First-principles data

crystal & space group & system & method & remark & result & observed \\
\hline
Pt$_3$Al & I4/mcm & Al-site Cr ($\mathrm{Cr_{Al}}$), 1 in every 8 substituted & PBEsol+DMFT & - & largest screened d-shell local moment in the paramagnetic phase 3.464 Bohr magnetons; instantaneous d-shell moment (maximum over sites) 3.708 Bohr magnetons & - \\
Ag$_2$HfSO$_6$ & Fm$\bar{3}$m & - & PBEsol & - & mean atomic volume 10.4 Å³ per atom & - \\
La$_2$ZnHg$_5$Si$_2$ & Amm2 & - & PBEsol & - & DOS within ~0.4 eV of E$_F$ 0.326 states/eV per atom; G$_{Hill}$ 36.44 GPa; Young's modulus (Voigt–Reuss–Hill average) 94.82 GPa; maximum zone-centre vibrational frequency of the computational cell 337.7 cm⁻¹; energy relative to the composition-weighted average of LaZn$_3$Si and LaHg$_3$Si in their I4mm forms -7.957 meV/atom; VRH Poisson's ratio 0.301 & - \\
K4UO2(CO3)3 & C2/c & - & r2SCAN & - & mean atomic volume 15.1 Å³ per atom & volume 15.09 Å³/atom (diffraction) \\
Pb$_3$O(OH)$_2$I$_2$(100) & C2/m & outermost layer I, subsurface Pb, from the bulk band edges & r2SCAN & - & surface electron affinity (EA) 3.49 eV & - \\
NaZnGaF$_6$ & P$\bar{3}$1c & - & r2SCAN & - & Na-site V$_{zz}$ -0.051 ×10²¹ V/m²; asymmetry parameter η of the Na EFG tensor 0.00; size of the Na NMR quadrupolar coupling C$_Q$ 0.129 MHz; highest zero-field quadrupole resonance frequency of the Na nuclei 0.064 MHz; Zn-site V$_{zz}$ 2.19 ×10²¹ V/m²; asymmetry parameter η of the Zn EFG tensor 0.00 & - \\
stannite Ag$_2$CdGeSe$_4$(001) & - & - & r²SCAN+rVV10 & - & surface electron affinity E$_{ea}$ calculated with a semilocal XC functional 4.84 eV; E$_{vac}$ − E$_{VBM}$ (semilocal DFT) 5.11 eV & - \\
MgGa$_2$GeN$_4$ & Pmn2$_1$ & - & r2SCAN & - & formation energy from the elements -0.69 eV/atom & - \\
Ag$_2$CdSiO$_4$ & I$\bar{4}$ & - & r²SCAN + SOC & - & energy separation of the spin-split valence bands 0.00 meV; conduction-electron spin splitting 0.00 meV; spin-splitting strength α in the conduction band 0.06 eV Å & - \\
PbAt$_2$ & - & 2D sheet & rev-vdW-DF2 & - & electron affinity (EA) 4.00 eV & - \\
CuScHfSe$_4$ & Imma & Hf-site Mn ($\mathrm{Mn_{Hf}}$) & r²SCAN with HSE06 band edges & - & trap level E$_t$ − E$_v$ (0/-) 0.32 eV; trap depth E$_c$ − E$_t$ (0/-) 0.27 eV; trap level E$_t$ − E$_v$ (-/2-) 0.50 eV; trap depth E$_c$ − E$_t$ (-/2-) 0.09 eV & - \\
cubic SrZrO3 & Pm-3m & - & r2SCAN & has imaginary modes & phonon ω$_{min}$ (imaginary modes negative) -178 cm⁻¹; maximum phonon frequency 858 cm⁻¹; frequency of the highest longitudinal optical (LO) mode at the Γ point 766 cm⁻¹ & - \\
Ta2PtTe7 & C2/m & - & r²SCAN+rVV10 & - & average partial charge on platinum by Bader partitioning -0.61 e; average partial charge on tantalum by Bader partitioning 1.41 e; average partial charge on tellurium by Bader partitioning -0.31 e & - \\
Ti$_3$Rh$_4$In & Pmma & - & r2SCAN & - & ε$_2$ at 3 eV excluding the intraband (Drude) term 26; ε$_2$ at 5 eV excluding the intraband (Drude) term 10 & - \\
Ag$_2$SnSe$_3$ & Imm2 & - & r²SCAN+rVV10 & - & Ag-site V$_{zz}$ 3.26 ×10²¹ V/m²; asymmetry parameter η of the Ag EFG tensor 0.22; Sn-site V$_{zz}$ -12.5 ×10²¹ V/m²; asymmetry parameter η of the Sn EFG tensor 0.42 & - \\
Y$_4$Cu$_3$Au & Pmm2 & - & r2SCAN & - & plasma frequency 3.47 eV; root mean square (RMS) electron velocity on the Fermi surface 3.57 ×10⁵ m/s; λ × ρ$_0$ 15.7 ×10⁻¹⁶ Ω m²; smallest intraband plasma frequency 2.88 eV; maximum plasma frequency 3.93 eV; product of bulk resistivity and mean free path (ρ$_{0λ}$) along the optimal axis 12.5 ×10⁻¹⁶ Ω m² & - \\
BaSr$_2$(PO$_4$)$_2$ & R$\bar{3}$m & - & Slack's formula on r²SCAN's elastic constants & - & phonon thermal conductivity at T = 300 K (Slack model) 4.45 W/m·K & - \\
A-type lanthanum oxide & - & O-site N neighboring La-site Si ($\mathrm{N_{O}}$–$\mathrm{Si_{La}}$) & r2SCAN & - & trap level E$_t$ − E$_v$ (3+/2+) 1.22 eV; trap level E$_t$ − E$_v$ (2+/0) 1.32 eV; trap level E$_t$ − E$_v$ (0/2-) 4.06 eV & - \\
IrS$_2$Br & R$\bar{3}$m & - & HSE06 & - & computed minimum direct band gap 2.10 eV; computed E$_{gap}$ with SO coupling 1.62 eV; computed minimum direct band gap with spin-orbit coupling 2.16 eV & - \\
CsVSSe$_2$(010) & P$\bar{1}$ & 19.7 Å thick layer & PBEsol & - & surface formation energy 0.29 J m⁻² & - \\
Hf2TiTe3H6 & Cm & - & PET-OMAD-S (machine-learned potential) & - & lowest ω$_{opt}$(Γ) (< 0 if imaginary) 118.0 cm⁻¹ & - \\
Ti3Ta3Sb2 & R32 & - & r2SCAN & - & size of the Ta NMR quadrupolar coupling C$_Q$ 445 MHz; highest zero-field quadrupole resonance frequency of the Ta nuclei 94.4 MHz; Sb-site V$_{zz}$ 0.73 ×10²¹ V/m²; asymmetry parameter η of the Sb EFG tensor 0.00; size of the Sb NMR quadrupolar coupling C$_Q$ 9.61 MHz; highest zero-field quadrupole resonance frequency of the Sb nuclei 2.88 MHz & - \\
Sr$_3$Ge$_2$O$_7$ & Cmcm & fixed Sr$_3$Sn$_2$O$_7$ cell & HSE06 & - & computed VBM–CBM gap 2.16 eV & - \\
LiSbO3 & R-3c & (11-20) surface, 10.4 Å film & revTPSS & - & surface ionization energy 7.43 eV & - \\